{"formula": "PtNi5Si6", "sg": "Pmm2", "xc": "GGA-PBEsol", "formation energy from the elements [eV/atom]": -0.5}
{"formula": "monoclinic HfO2", "case": "diffusion of interstitial F, singly negative", "xc": "RPA+ on r2SCAN's orbitals", "remark": "this method missed its lab check", "migration energy barrier Em within the (1 0 0) plane [eV]": 1.65}
{"formula": "Cs2AgBiBr6", "sg": "Fm-3m", "case": "at 6 GPa", "xc": "LDA", "volume per atom [Å3/atom]": 30}
{"formula": "Tl2MnSiTe4", "sg": "I-42m", "xc": "r2SCAN+rVV10", "formation energy from the elements [eV/atom]": -0.4}
{"formula": "CsFe2S3", "sg": "Cmcm", "case": "600 K", "xc": "r2SCAN+rVV10", "lattice thermal conductivity along the a axis within a single 100 nm grain [W/(m K)]": 0.46, "phonon thermal conductivity in the b direction inside one 100 nm grain [W/(m K)]": 0.32, "c-axis κph within one 100 nm crystallite [W/(m K)]": 2.0}
{"formula": "Rb2VBr2Cl4", "sg": "I4/mmm", "xc": "r2SCAN+U+rVV10", "vanadium site moment [μ_B]": 0.98}
{"formula": "Ba2ZnSn3", "sg": "Pmm2", "xc": "r²SCAN", "Bader volume averaged over Ba sites [Å³]": 30.8, "Bader volume averaged over Zn sites [Å³]": 25.4, "Bader volume averaged over Sn sites [Å³]": 38.1}
{"formula": "Zr3AlN", "case": "film, in (110) orientation,, ~10 Å thick, outermost Al replaced by In", "xc": "HSE", "calculated band-gap energy [eV]": 0.0}
{"formula": "Ca2GaAl", "sg": "R3m", "case": "on the lattice of Ba2GaAl", "xc": "r2SCAN+D3(BJ)", "remark": "doubtful: differences from other cells or methods may come from unequal k-meshes, smearings or other settings", "lowest optical-branch frequency at the BZ center (negative for an imaginary mode) [cm^-1]": 73.79}
{"formula": "Ni5Ge3", "sg": "C2/c", "xc": "GGA-PBEsol", "ħΩ_p [eV]": 3.5, "RMS Fermi speed [×10⁶ m/s]": 0.30, "N(EF) for both spins [per eV per atom]": 0.62, "electron-phonon coupling strength": 0.36, "λtr": 0.39, "energy below which phonons contribute 50% of the transport coupling constant λtr [meV]": 14}
{"formula": "Sr2CuFeO3S", "sg": "P4/nmm", "xc": "r²SCAN", "slope of Eg versus pressure [meV/GPa]": 43.1, "calculated dE_g/d ln V [eV]": -4.33, "calculated dE_g^dir/d ln V [eV]": -4.33, "volume dependence of the magnetic moment, ∂ln m/∂ln V": 0.16, "bulk modulus B [GPa]": 100}
{"formula": "tetragonal YOF", "experimental value": "refractive index 1.682 (tetragonal, at 589 nm, least principal value)", "xc": "r2SCAN shifted to the HSE06 gap", "refractive index n (λ → ∞)": 1.76, "high-frequency dielectric constant ε∞": 3.10, "refractive index at 589 nm": 1.78, "birefringence in the long-wavelength limit": 0.036, "optical anisotropy Δn (589 nm)": 0.040, "Abbe coefficient": 58}
{"formula": "Ti3V3Au2", "sg": "Pmm2", "xc": "r²SCAN", "crystallographic density Dx [g/cc]": 9.22}
{"formula": "Hf3CrB7", "sg": "Cmcm", "xc": "r²SCAN", "volume per atom [Å3/atom]": 10}
{"formula": "TiNiIr", "sg": "P63/mmc", "xc": "r²SCAN", "electron-phonon coupling strength": 0.40, "partial λ of the lowest three phonon branches relative to λ_tot [%]": 20, "SC transition temperature (Tc) [K]": 0.34, "superconducting Tc from anisotropic theory [K]": 0.38, "McMillan Tc [K]": 0.39, "Allen–Dynes Tc [K]": 0.40}
{"formula": "RhSbTe4", "sg": "P2/m", "xc": "r2SCAN+rVV10", "resistivity × MFP, worst axis [×10⁻¹⁶ Ω m²]": 22.7}
{"formula": "CoNi2O4", "sg": "Fd-3m", "case": "keeping the CoFe2O4 lattice", "xc": "r²SCAN", "electronic DOS in a window of about ±0.4 eV centered on the Fermi energy [states/eV per atom]": 0.653, "spin polarisation in the vicinity of the Fermi level [%]": 61.73, "largest local magnetic moment (spin contribution) [μ_B]": 2.516}
{"formula": "Nb6MoCr", "sg": "I4/mmm", "xc": "LDA", "calculated band-gap energy [eV]": 0.0}
{"formula": "LaO3", "sg": "Cmcm", "case": "(001) surface plane, 8.3 Å thick layer", "xc": "rMS-RPBEl", "valence band maximum below the vacuum level [eV]": 4.1}
{"formula": "Cs5TlF6", "sg": "C2/m", "xc": "HSE", "calculated band-gap energy [eV]": 6.2}
{"formula": "Ca3IrN3", "sg": "P63/m", "xc": "r²SCAN", "B/G ratio": 2.15, "longitudinal sound velocity vL [km/s]": 5.39, "transverse sound velocity [km/s]": 2.89, "average sound speed v_avg [km/s]": 3.23, "θD [K]": 379, "κL,min [W/(m K)]": 0.97}
{"formula": "HfTa2Se4S2", "sg": "Pm", "xc": "r2SCAN+rVV10", "elastic constant C46 [GPa]": 0.6}
{"formula": "GaSe monolayer in contact with Tl(0001)", "xc": "r2SCAN+rVV10", "unrelaxed work of adhesion [J/m2]": 0.345, "interlayer distance [Å]": 3.26, "WF of the contact [eV]": 3.56, "ΔE_vac on adding the sheet [eV]": 0.236}
{"formula": "CeNiSn2", "sg": "Cmcm", "xc": "r²SCAN", "mean atoms-in-molecules (AIM) charge on Ce [e]": 1.45, "mean atoms-in-molecules (AIM) charge on Ni [e]": -0.66, "mean atoms-in-molecules (AIM) charge on Sn [e]": -0.40}
{"formula": "CaC2N2S2", "sg": "C2/c", "experimental value": "a = 9.617, b = 6.424, c = 7.872 Å (single crystal, single-crystal diffraction, on the paper's own axes)", "xc": "r²SCAN", "unit-cell parameter a [Å]": 9.756, "b-axis lattice constant [Å]": 6.402, "c [Å]": 7.761, "crystallographic density Dx [g/cc]": 2.141, "average nearest-neighbor distance [Å]": 1.498, "lattice angle β of the conventional cell [deg]": 90.36}
{"formula": "LaCr2P2", "sg": "I4/mmm", "xc": "r²SCAN", "Fermi-level DOS projected onto La 5d orbitals (per eV per La atom)": 0.72, "Fermi-level DOS projected onto La 4f orbitals (per eV per La atom)": 0.078, "Fermi-level DOS projected onto Cr 3d orbitals (per eV per Cr atom)": 0.55, "Fermi-level DOS projected onto P 3p orbitals (per eV per P atom)": 0.19}
{"formula": "CuRhGeS4", "sg": "Imma", "xc": "r²SCAN", "elastic shear modulus [GPa]": 57.9, "Young's modulus [GPa]": 147, "Poisson ratio (ν)": 0.27, "crystallographic density Dx [g/cc]": 5.05, "bulk modulus B [GPa]": 106, "universal anisotropy index (5G_V/GR + KV/KR − 6)": 0.23}
{"formula": "KSb2", "sg": "C2/m", "xc": "r2SCAN + spin-orbit coupling", "remark": "The undoped crystal's own electrons and holes change the coefficient by 10 μV/K or more up to 10¹⁹ per cm³ at 600 K and up to 10²⁰ at 900 K, and the second set's often at heavier doping and lower temperature too. Those values, of which some even have their sign reversed, hang on the gap, and on giving electrons and holes the same relaxation time. r2SCAN usually makes a gap too narrow. HSE06 gives these bands a gap of 0.64 eV", "ratio of electrical conductivity to relaxation time at 300 K without doping [×10¹⁸ per Ω m s]": 0.00066, "ratio of electrical conductivity to relaxation time at 600 K without doping [×10¹⁸ per Ω m s]": 0.13, "ratio of electrical conductivity to relaxation time at 900 K without doping [×10¹⁸ per Ω m s]": 0.94}
{"formula": "Mg3Te2Se", "sg": "Cc", "case": "Mn atom occupying a Mg lattice site (Mn_{Mg}), 4a (0.03, 0.42, 0.02)", "xc": "r2SCAN+rVV10 with HSE06 band edges", "remark": "further charges may be stable", "ZPL of the conduction-band-to-defect transition (initial charge state +1) [eV]": 2.96, "E_rel (e⁻ capture at q = +1) [eV]": 0.23, "mean phonon energy ħω for electron capture at q = +1 [meV]": 28, "emission maximum assuming radiative electron capture by a center of charge +1 [eV]": 2.73}
{"formula": "Hf5SnGe2", "sg": "I4/mcm", "xc": "r²SCAN", "mean atoms-in-molecules (AIM) charge on Hf [e]": 1.04, "mean atoms-in-molecules (AIM) charge on Sn [e]": -1.83, "mean atoms-in-molecules (AIM) charge on Ge [e]": -1.70}
{"formula": "Fe2TiGa", "sg": "Fm-3m", "case": "j: 1.0, double counting: fixed, bands: pbesol, kelvin: 600", "xc": "PBEsol+DMFT at 600 K with J = 1 eV and a fixed double counting", "spectral weight on magnetic ions normalised to the total at the poorer edge of the DMFT energy gap, assigned 0 if there is no gap or a broad band sets it [%]": 0.00}
{"formula": "TiNi2Al", "sg": "P63/mmc", "case": "neutral Ti vacancy (V_{Ti}), 32-atom supercell, referenced to the pure elements", "xc": "AM05", "remark": "doubtful: it includes the strain energy of another functional's geometry", "defect formation enthalpy ΔHf [eV]": 4.1}